Calculated properties

Task: estimate the HSE06 result for triclinic C₁₄H₂₈Cu₂O₂₀ (P1̄).
Answer: computed minimum direct band gap 3.34 eV

Q: What does HSE06 give for tetragonal SrAg₂O₂ (I4₁/amd)?
A: The computed minimum direct band gap is 2.66 eV and the computed SOC-corrected band gap is 2.64 eV.

Task: estimate the HSE06 result for monoclinic C₆H₈N₂O₆ (C2/c).
Answer: computed minimum direct band gap 4.63 eV and computed SOC-corrected band gap 4.60 eV

Task: estimate the HSE06 result for triclinic CuCoF₆ (P1̄).
Answer: computed minimum direct band gap 3.40 eV

Task: estimate the HSE06 result for monoclinic Tl₃PbCu₂F₉ (C2/m).
Answer: computed minimum direct band gap 3.80 eV and computed SOC-corrected band gap 3.72 eV

Task: estimate the HSE06 result for cubic perovskite BaSnO₃.
Answer: computed minimum direct band gap 3.05 eV and computed SOC-corrected band gap 2.61 eV
When it is measured, the smallest direct gap is 3.1 eV (cubic perovskite, single crystal, optical transmission) and the band gap is 3.1 eV (perovskite).

Q: What does HSE06 give for orthorhombic ordered Sn₀.₂Ge₀.₈Te (Immm)?
A: The computed minimum direct band gap is 0.24 eV, the computed SOC-corrected band gap is 0.11 eV and the computed lowest direct bandgap including spin-orbit interaction is 0.11 eV.

Task: estimate the HSE06 result for orthorhombic ordered Rb₀.₅K₀.₅Te (Pbam).
Answer: computed minimum direct band gap 0.89 eV and computed SOC-corrected band gap 0.76 eV

Q: What does r2SCAN+U give for cubic K₂LaPuO₆ (Fm3̄m)?
A: The computed minimum direct band gap is 2.28 eV and the computed SOC-corrected band gap is 1.76 eV.

Task: estimate the HSE06 result for KInUCl6 (P-31c).
Answer: computed minimum direct band gap 2.94 eV

Q: What does HSE06 give for NiHfSnS3 (Cmcm)?
A: The computed minimum direct band gap is 0.50 eV, the computed SOC-corrected band gap is 0.51 eV and the computed lowest direct bandgap including spin-orbit interaction is 0.51 eV.

Task: estimate the HSE06 result for tetragonal ordered Cd₀.₅Zn₀.₅Se (I4̄2d).
Answer: computed minimum direct band gap 1.90 eV
Measurements on Cd0.5Zn0.5Se (alloy, F-43m) find a band gap of 2.1 eV (experimental value quoted from Adachi's 2009 compilation).